| formula | space group | observed | functional | result |
|---|---|---|---|---|
| SrCaPd₂Al₄ | Amm2 | - | DFT (r2SCAN) | density of states at the Fermi energy 0.41 per eV per atom |
| BaMg3Cd8Te12 | P1 | - | HSEsol | calculated electronic band gap 1.81 eV |
| Ba3CuAu3 | Imm2 | - | DFT (r2SCAN) | Ba 5p electron count per atom (filled states) 6.0; EF-referenced center of mass of the occupied Ba 5p partial DOS -14.19 eV; Cu 3d electron count per atom (filled states) 9.9; EF-referenced center of mass of the occupied Cu 3d partial DOS -2.62 eV; Au 5d electron count per atom (filled states) 9.8; EF-referenced center of mass of the occupied Au 5d partial DOS -4.62 eV |
| Ti2Ge | P-62m | - | DFT (r2SCAN) | Wulff shape elongation 1; flatness of the equilibrium crystal shape 1.12; ⟨γ⟩_Wulff 2.054 J/m2; nanoparticle formation energy (size 5 nm) -0.411 eV atom⁻¹; sphericity of the Wulff shape 0.96 |
| TlCuMg₂₃Cd₇S₃₂ | Cm | - | r²SCANh | calculated Eg^SOC 1.74 eV; D_calc 2.96 g cm⁻³; ΔE vs. competing phases 33 meV per atom |
| NiPd₂F₆ | P2₁ | - | r²SCAN+U | total magnetic moment per atom 0.00 μ_B/atom |
| titania | P6₃/mmc | TiO2 (P42/mnm): volume = 10.41 Å³/atom (diffraction) | DFT-PBEsol | atomic volume 24.2 Å^3/atom |
| Sm₃FeGaS₇ | P6₃ | - | DFT (r2SCAN) | non-4f contribution to the total magnetic moment 0.00 μB per formula unit |
| CdV₂O(PO₄)₂ | Pnma | - | r²SCAN+U | ⟨q_Bader⟩(Cd) 1.47 e; ⟨q_Bader⟩(V) 2.01 e; ⟨q_Bader⟩(P) 3.88 e; ⟨q_Bader⟩(O) -1.47 e |
| Ca₂H₃I | P-3m1 | - | r²SCAN shifted to the HSE06 gap | n∞ 2.13; ε_inf 4.53; refractive index at a wavelength of 589 nm 2.23; long-wavelength refractive-index anisotropy 0.047; birefringence at a wavelength of 589 nm 0.089; lowest photon energy with direct absorption coefficient α_dir ≥ 1 μm⁻¹ 3.17 eV |
| Cu₆Au₅In | Cmmm | - | DFT (r2SCAN) | perceptual lightness L* 85; a* (CIELAB colour) 6; CIELAB b* 15; colour coordinate C* (CIELAB) 16 |
| C16H14BrNO2 | P21 | - | r²SCAN+rVV10 shifted to the HSE06 gap | n∞ 1.74; ε_inf 3.03; refractive index at a wavelength of 589 nm 1.78; long-wavelength refractive-index anisotropy 0.098; birefringence at a wavelength of 589 nm 0.105; Abbe number 27 |